Simulation summary

Task: estimate the DFT (r2SCAN) result for Ba₂La₂NbAs₅ [P2₁/m].
Answer: average volume per atom 31 Å³ per atom

Task: estimate the DFT (r2SCAN) result for MnFe3Al8 [P42/mnm] (no spin).
Answer: average volume per atom 13 Å³ per atom

Q: What does DFT (r2SCAN) give for Y₂Pd₉Sb₃ [C2/c]?
A: The average volume per atom is 18 Å³ per atom.

Q: What does DFT (r2SCAN) give for ZrPtAg [I4mm]?
A: The average volume per atom is 18 Å³ per atom.

Task: estimate the r2SCAN+rVV10 result for Y8RhGe3Te4 [R-3m].
Answer: average volume per atom 27 Å³ per atom

Task: estimate the DFT (r2SCAN) result for TiRh2 [Cmmm].
Answer: average volume per atom 14 Å³ per atom

Q: What does PET-OMat-S (machine-learned potential) give for Ti₆Al₂P [P6̄2m]?
A: The average volume per atom is 16 Å³ per atom.

Q: What does r2SCAN+U give for RaCaFe4O8 [P-31m]?
A: The average volume per atom is 14 Å³ per atom.

Q: What does DFT (r2SCAN) give for K₃ScPu₂O₉ [P3̄m1]?
A: The average volume per atom is 14 Å³ per atom.

Q: What does DFT (r2SCAN) give for Sr₂RhSe₃F [Pc]?
A: The average volume per atom is 24 Å³ per atom.

Task: estimate the PET-OMat-S+D3(BJ) (machine-learned potential) result for C₁₆H₁₀HgN₄O₂ [P1̄] (at 4 GPa).
Answer: average volume per atom 9 Å³ per atom
Measurements on C16H10HgN4O2 (P-1) at ambient pressure find a volume of 10.44 Å³/atom (85 K, diffraction).

Q: What does DFT (r2SCAN) give for V5MoFe4 [P4/mmm]?
A: The average volume per atom is 13 Å³ per atom.